First-principles data

## triclinic Cl8 Cu3 Np1 (space group P-1, triclinic)
r2SCAN+rVV10 results
distance to the convex hull: 56 meV atom⁻¹
E_coh per atom: 3.62 eV/atom
electronic density of states at the Fermi level N(EF): 0.47 per eV per atom
γ_band: 13.3 mJ/(mol K²)
theoretical density: 4.38 g/cc
ΔHf (incl. SOC): -1.298 eV/atom

## SrCa2Zn6 (space group P6/mmm)
DFT-r2SCAN results
distance to the convex hull: 29 meV atom⁻¹
E_coh per atom: 1.91 eV/atom
electronic density of states at the Fermi level N(EF): 0.60 per eV per atom
γ_band: 12.78 mJ/(mol K²)
theoretical density: 4.56 g/cc

## Cu2HgSnS4 (space group Pmn21)
DFT-r2SCAN results
heat capacity at constant volume (50 K): 67.2 J/(mol K)
heat capacity at constant volume (100 K): 120.0 J/(mol K)
heat capacity at constant volume (200 K): 168.8 J/(mol K)
heat capacity at constant volume (298 K): 184.0 J/(mol K)
heat capacity at constant volume (600 K): 195.2 J/(mol K)
heat capacity at constant volume (1000 K): 198.4 J/(mol K)

## tetragonal Cl5 Cs3 Zn1 (space group I4/mcm, tetragonal)
r2SCAN+rVV10 results
heat capacity at constant volume (50 K): 123.3 J/(mol K)
heat capacity at constant volume (100 K): 177.3 J/(mol K)
heat capacity at constant volume (200 K): 207.9 J/(mol K)
heat capacity at constant volume (298 K): 216.9 J/(mol K)
heat capacity at constant volume (600 K): 222.3 J/(mol K)
heat capacity at constant volume (1000 K): 224.1 J/(mol K)

## monoclinic C1 Cr2 Si2 Y2 (space group C2/m, monoclinic)
DFT-r2SCAN results
distance to the convex hull: 0.0 meV atom⁻¹
E_coh per atom: 5.19 eV/atom
electronic density of states at the Fermi level N(EF): 0.34 per eV per atom
γ_band: 5.67 mJ/(mol K²)
theoretical density: 4.97 g/cc

## rhombohedral Pt1 Te1 (space group R-3m, rhombohedral)
Eliashberg theory (on r2SCAN's linear response, with PBEsol's spin-orbit correction) results
Sommerfeld coefficient γ (r2SCAN, SOC-corrected where applicable): 3.03 mJ/(mol K²)
anisotropic Eliashberg Tc with the r2SCAN functional (incl. SOC correction, if any): 0.3 K
electron-phonon coupling constant: 0.42
Tc (isotropic Migdal–Eliashberg): 0.2 K
London magnetic penetration depth of the defect-free crystal (r2SCAN plus any SOC correction): 43 nm
clean-limit coherence length (r2SCAN, with any SOC correction): 3083 nm
experimental value: Sommerfeld coefficient 3 mJ/(mol K²) (from 0.63 to 2.3 K, from the heat capacity, on a single crystal), superconducting temperature 0.57 K (by resistivity, susceptibility and heat capacity, on single crystals)

## trigonal Nb1 Ta1 W4 (space group P-3m1, trigonal)
PBEsol+DMFT results
electronic specific heat coefficient Cel/T: 6.900 mJ/(mol K²)

## Ti10CuSb5 (space group I422)
DFT-r2SCAN results
distance to the convex hull: 0.0 meV atom⁻¹
E_coh per atom: 4.51 eV/atom
electronic density of states at the Fermi level N(EF): 0.66 per eV per atom
γ_band: 25.0 mJ/(mol K²)
theoretical density: 6.68 g/cc
ΔHf (incl. SOC): -0.545 eV/atom